At the HSE03 level, KV2S2O (P4/mmm) shows a highest spin moment of any atom of 1.743 μB.
At the HSE06 level, CrSBr (Pmmn) shows a highest spin moment of any atom of 2.879 μB. Measurements on it find an ordered moment of 3.09 μB (orthorhombic FeOCl-type, for Cr, 1.8 K, neutron powder diffraction).